With HSE06, we obtain for Tl2Hg2CdTe4 (Cc, no. 9) a calculated band gap of 1.08 eV.

Experimentally, unstrained TiN (rock-salt (B1), Fm-3m) has a band gap of 0 eV (a metal, no gap). With PBEsol, we obtain for TiN (-3.6% uniaxial strain along [110]) a calculated band gap of 0.00 eV.

With r2SCAN, we obtain for MnCo2PdN (P4mm, no. 99) a calculated band gap of 0.00 eV.

In experiments on Li2MgSnSe4 (orthorhombic), the band gap is 2.62 eV. With HSE06, we obtain for Li2MgSnSe4 (I-42m) a calculated band gap of 2.52 eV.

Calculations on PbGeC2 (P-4m2, no. 115) with HSE06+D3(BJ) yield a calculated band gap of 1.28 eV.

Calculations on Ca7Mn3F20 (P21/c, no. 14) with r²SCAN+U yield a calculated band gap of 3.97 eV.

Measurements on GeO2 (P42/mnm) find a band gap of 4.68 eV (rutile, 10 K, optical absorption). With PBE+D3(BJ), we obtain for rutile GeO2 a calculated band gap of 1.38 eV.

With HSE06+D3, we obtain for Cu2PtI4 (P-1, no. 2) a calculated band gap of 1.50 eV.